DFT results

With DFT-PBEsol, we obtain for YLuSb (P4/nmm) (on the lattice of YScSb) a calculated bandgap of 0.00 eV.

Calculations on Ti2Mo (#123) with mBEEF yield a calculated bandgap of 0.00 eV.

With hybrid DFT (HSE06), we obtain for C18H16FN (#2) a calculated bandgap of 4.08 eV.

Calculations on LaEuCuS3 (#62) with DFT (r2SCAN) yield a calculated bandgap of 0.08 eV.

Calculations on CsScHgF6 (P312) with r2SCANh yield a calculated bandgap of 4.98 eV.

Calculations on Sr4ZnCdSn4O2S12 (#81) (at the lattice parameters of Sr4ZnCdGe4O2S12) with DFT-PBEsol yield a calculated bandgap of 1.90 eV.

With hybrid DFT (HSE06), we obtain for CsCl-type TiCu a calculated bandgap of 0.00 eV.

With hybrid DFT (HSE06), we obtain for PtSbP (#198) a calculated bandgap of 0.72 eV.

Calculations on BiSbSSe2 (#10) with HISS yield a calculated bandgap of 0.66 eV.

Calculations on a sheet of CdGe5O6 with r2SCAN+rVV10 yield a calculated bandgap of 1.49 eV.

With hybrid DFT (HSE06), we obtain for KPuO2 (#166) a calculated bandgap of 1.67 eV.

Calculations on KGaSnSe4 (I222) (on the r2SCAN+rVV10 structure) with G0W0 from r2SCAN yield a calculated bandgap of 3.29 eV. In the lab, KGaSnSe4 (γ, cubic, Pa-3) shows a band gap of 2.1 eV.

With hybrid DFT (HSE06), we obtain for Rb2CdHf3O8 (#160) a calculated bandgap of 4.79 eV.

With hybrid DFT (HSE06), we obtain for Ag2AsPS4 (#1) a calculated bandgap of 2.75 eV.

Calculations on Zn2NiIrO6 (P21/c) with hybrid DFT (HSE06) yield a calculated bandgap of 1.39 eV.

Calculations on PbGe (#51) (at the lattice parameters of SnGe) with hybrid DFT (HSE06) yield a calculated bandgap of 0.00 eV.

Calculations on CsGdCdSe3 (#63) with RPBE yield a calculated bandgap of 1.39 eV. In the lab, CsGdCdSe3 (Cmcm) shows a band gap of 2.6 eV (single crystal, (010) face).

With HSEsol, we obtain for Mn6GaGe (#123) (-1% (100) biaxial strain) a calculated bandgap of 0.00 eV.

With hybrid DFT (HSE06), we obtain for CaPbMo2O8 (#164) a calculated bandgap of 4.73 eV.

With GW (G0W0 from r2SCAN), we obtain for In3AlO6 (R-3) (start: r²SCAN) a calculated bandgap of 3.81 eV.

Calculations on BaTiN2 (#129) with hybrid DFT (HSE06) yield a calculated bandgap of 1.74 eV.

Calculations on TiMnFePt (#216) (+1.5% (001) biaxial strain) with rVV10 yield a calculated bandgap of 0.00 eV.

Calculations on KRb3Sr4Bi2As2 (#44) with hybrid DFT (HSE06) yield a calculated bandgap of 1.23 eV.

With HSEsol, we obtain for a sheet of In2BrI a calculated bandgap of 1.25 eV.

With HSEsol, we obtain for Rb2SrCdBi2 (#115) a calculated bandgap of 0.51 eV.

Calculations on CuCrSnS4 (#74) with hybrid DFT (HSE06) yield a calculated bandgap of 1.27 eV. Experiment gives CuCrSnS4 (cubic, Fd-3m) a band gap of 0.9 eV.

Calculations on cubic perovskite SrZrO3 with DFT (r2SCAN) yield a calculated bandgap of 3.90 eV.

With DFT (r2SCAN), we obtain for SrPd3O4 (#223) a calculated bandgap of 0.00 eV. When SrPd3O4 (Pm-3n) is measured, the band gap is 0.22 eV (cubic NaPt3O4-type, ceramic, transport measurements).

With DFT (r2SCAN), we obtain for AlBP2 (Pmn21) (+2.25% uniaxial strain along [100]) a calculated bandgap of 0.85 eV.

Calculations on KGdCoO3 (#63) with r2SCAN+U yield a calculated bandgap of 1.48 eV.

With DFT-PBEsol, we obtain for Sc2Nb2Fe2SiGe3 (#8) a calculated bandgap of 0.00 eV.

With hybrid DFT (HSE06), we obtain for chalcopyrite NaPN2 (I-42d) a calculated bandgap of 6.17 eV.